First-principles data

ZrCoPt$_2$ (space group P4/mmm, #123) / r2SCAN / N(E$_F$) 0.26 per eV per atom
HgInAsSe (space group R3m, #160), tin at the indium position, in the growth regime where the defect forms most readily / r2SCAN+rVV10 with HSE06 band edges (remark: Its formation energy is below zero at every Fermi level, so either the crystal takes up this defect in bulk, or a competing phase that would limit it isn't listed) / defect formation energy at mid-gap -0.31 eV
TlCa$_2$PuCl$_8$ (space group P2/m, #10) / r2SCAN+U / magnetic moment 0.42 μ_B/atom
hafnon (HfSiO$_4$), phosphorus at the silicon position adjacent to phosphorus at the silicon position / HSE06 / binding energy of the complex for Fermi energy at the valence band edge (positive if bound) -0.26 eV / binding energy of the complex for Fermi energy at mid-gap (positive if bound) -0.26 eV / binding energy of the complex for neutral pair from neutral constituents (positive if bound) 2.16 eV
Mg$_3$MnNi$_2$ (110) (space group Fd$\bar{3}$m, #227), terminated by 2 Mg, with Mn and Ni beneath and, on the other side, terminated by 2 Mg, with Ni beneath / r2SCAN / average surface energy 1.41 J/m2 / mean tensile surface stress τ (in-plane average) 0.9 N/m
ordered ZnTe$_{0.8}$Se$_{0.2}$ (space group P3m1, #156) / HSE06 + spin-orbit coupling / electrical conductivity per relaxation time σ/τ of the undoped material at 600 K 1.4e-05 ×10¹⁸ per Ω m s / electrical conductivity per relaxation time σ/τ of the undoped material at 900 K 0.0012 ×10¹⁸ per Ω m s
CsMn$_2$P$_2$ (space group I4/mmm, #139) / r2SCAN / mean atomic volume 24.4 A^3/atom [observed: volume 23.87 Å³/atom (diffraction)]
Zr$_6$RhIn (space group R$\bar{3}$, #148) / r2SCAN / Re ε$_r$ at 633 nm wavelength -6.5 / absorptive part ε$_2$ of the complex permittivity for 633 nm light 25
La$_4$AgC (space group C2/c, #15) / r2SCAN / mean atomic volume 30.0 A^3/atom
Ni$_4$Pd$_2$Pt (space group Cmmm, #65) / r2SCAN / principal component of the electric field gradient at the palladium site -0.97 ×10²¹ V/m² / EFG asymmetry (Pd) 0.18 / magnitude of the Pd quadrupole coupling constant 15.5 MHz / highest pure quadrupole resonance frequency of palladium 4.62 MHz
P63/mmc Pm(0001) on Fm-3m Al(111) / r2SCAN+rVV10 / ideal work of separation 2.43 J/m2 / closest atomic contact across the interface 2.92 angstrom / Φ(Pm) − Φ(Al) -0.766 eV
SnSb$_3$ (space group R$\bar{3}$m, #166) / Eliashberg theory (on r2SCAN's linear response, with PBEsol's spin-orbit correction) / Sommerfeld coefficient γ (r2SCAN, SOC-corrected where applicable) 4.19 mJ/(mol K²) / T$_c$ (anisotropic Eliashberg, r2SCAN, any SOC correction included) 0.3 K / electron-phonon coupling constant 0.42 / isotropic Migdal–Eliashberg critical temperature 0.2 K / defect-free London length λ$_L$ calculated with r2SCAN, including the spin-orbit correction if any 65 nm / clean-limit coherence length (r2SCAN, with any SOC correction) 3122 nm
SrS$_3$ (100) (space group Aea2, #41), S-terminated, with SrS beneath / r2SCAN+rVV10 / outward relaxation of surface S atoms relative to the slab center -0.03 angstrom
CdZn3S2Se2 (space group P3m1) / PBEsol / C$_{13}$ 42.64 GPa / C$_{33}$ 122.8 GPa / C$_{44}$ 21.61 GPa / Poisson's ratio (Voigt–Reuss–Hill average) 0.328 / longitudinal sound velocity v$_l$ (polycrystalline) 4.496 km/s / speed of sound (shear waves, polycrystal) 2.275 km/s
monolayer antimonene on NbS2 / r2SCAN+rVV10 / unrelaxed work of adhesion 0.371 J/m2 / monolayer–substrate separation 3.04 angstrom / WF of the contact 6.25 eV / VL shift on addition of the two-dimensional layer -1.34 eV
rock salt TiN (100), slab: large / r2SCAN / fluorine adsorption energy calculated with the r²SCAN functional -1.66 eV
AgRuO$_3$ (space group R$\bar{3}$, #148) / r2SCAN / phonon contribution to the Helmholtz free energy (T = 50 K) 58 meV atom⁻¹ / phonon contribution to the Helmholtz free energy (T = 100 K) 55 meV atom⁻¹ / phonon contribution to the Helmholtz free energy (T = 200 K) 43 meV atom⁻¹ / phonon contribution to the Helmholtz free energy (T = 298 K) 22 meV atom⁻¹ / phonon contribution to the Helmholtz free energy (T = 600 K) -79 meV atom⁻¹ / phonon contribution to the Helmholtz free energy (T = 1000 K) -269 meV atom⁻¹
wurtzite GaP (space group P6$_3$mc, #186), interstitial hydrogen atom / HSE06 / (+/−) CTL above the VBM 1.15 eV / (+/−) CTL below the CBM 1.01 eV
tetragonal scheelite BiVO$_4$ / r2SCAN / per cent change in a-axis length for a unit-cell volume change of 1 per cent 0.27 / % change in c per 1% change in cell volume 0.45
NiCo$_4$Ge$_2$ (space group R$\bar{3}$m, #166), (0001) in-plane biaxial strain of -0.75% / PBEsol / strain component in the direction normal to (0001) 0.487 %
Mg2Rh5GaSi2 (space group P4/mbm) / r2SCAN / principal component of the electric field gradient at the magnesium site 0.92 ×10²¹ V/m² / EFG asymmetry (Mg) 0.75 / magnitude of the Mg quadrupole coupling constant 4.42 MHz / highest pure quadrupole resonance frequency of magnesium 1.22 MHz / principal component of the electric field gradient at the gallium site 3.42 ×10²¹ V/m² / EFG asymmetry (Ga) 0.00
Be$_8$CoIrAl$_2$ (space group P$\bar{4}$m2, #115), uniaxial [100] strain of +1%, laterally clamped / HSE06 (remark: doubtful: the k-points may have missed a band edge, or a crossing of bands) / computed minimum direct band gap 0.925 eV
Ca$_3$Au$_4$Bi (space group R$\bar{3}$m, #166) / r2SCAN / computed SOC-corrected band gap 0.00 eV
ordered Ba$_{0.5}$Ca$_{0.5}$B$_6$ (space group Fm$\bar{3}$m, #225) / r2SCAN / mean Bader charge on barium atoms 1.43 e / mean Bader charge on calcium atoms 1.59 e / mean Bader charge on boron atoms -0.25 e
ordered In$_{0.6}$Al$_{0.4}$P$_{0.4}$Sb$_{0.6}$ (space group R3m, #160), -1.2% uniaxial strain parallel to [1$\bar{1}$00] / r2SCAN / mean atomic volume 28.8 A^3/atom
La4ZnSb2 (space group I-42d) / r2SCAN+rVV10 / modulus of elasticity in shear 24 GPa / Young's modulus E 61 GPa
ordered In$_{0.8}$Ga$_{0.2}$As (space group I$\bar{4}$, #82) / HISS / computed minimum direct band gap 0.962 eV / hole effective mass (harmonic mean over directions) 0.113 m_e [observed: In0.8Ga0.2As (alloy, zinc blende, F-43m): band gap 0.52 eV (film, 300 K, photoluminescence)]
ScCu$_4$Zn (space group F$\bar{4}$3m, #216) / r2SCAN / modulus of elasticity in shear 57.3 GPa / Young's modulus E 150 GPa / Poisson's ratio 0.31 / calculated density 7.47 g/cm³ / bulk modulus of elasticity 131 GPa / A^U 0.23
Ba$_2$Au$_4$GaSi$_3$ (space group P$\bar{4}$m2, #115) / r2SCAN / abs. cross section per particle volume (small sphere in water, 400–700 nm) 22 μm²/μm³ / abs. cross section per particle volume (small sphere in water, 700–1350 nm) 6.8 μm²/μm³
HfV2Ga4 (space group I4/mmm) / r2SCAN / rms thermal displacement of Hf atoms parallel to c at 298 K 0.074 angstrom / rms displacement of Hf perpendicular to c at 298 K 0.069 angstrom / rms thermal displacement of V atoms parallel to c at 298 K 0.061 angstrom / rms displacement of V perpendicular to c at 298 K 0.063 angstrom / rms thermal displacement of Ga atoms parallel to c at 298 K 0.085 angstrom / rms displacement of Ga perpendicular to c at 298 K 0.068 angstrom
Pb$_4$SnS$_4$Se (space group R$\bar{3}$m, #166), (0001) plane strained biaxially by +2%, remaining dimensions unchanged / GAM / lowest zone-centre optic mode frequency (negative when imaginary) -94.19 cm-1
Tb$_2$TiO$_5$ (space group Pnma, #62), evaluated at temperature T = 300 K / r2SCAN / a-axis phonon thermal conductivity κ$_{ph}$ 5.8 W/(m K) / κ$_L$ along b 11 W/(m K) / κ$_L$,c 6.3 W/(m K)